formula; case; method; theoretical optical gap [eV]; experimental value
perovskite barium zirconium trisulfide; lattice parameters and atomic positions from r2SCAN+rVV10; r2SCAN+rVV10 with independent particles and HSE06's gap, where absorption reaches 1 per μm; 1.90; band gap = 1.94 eV (powder)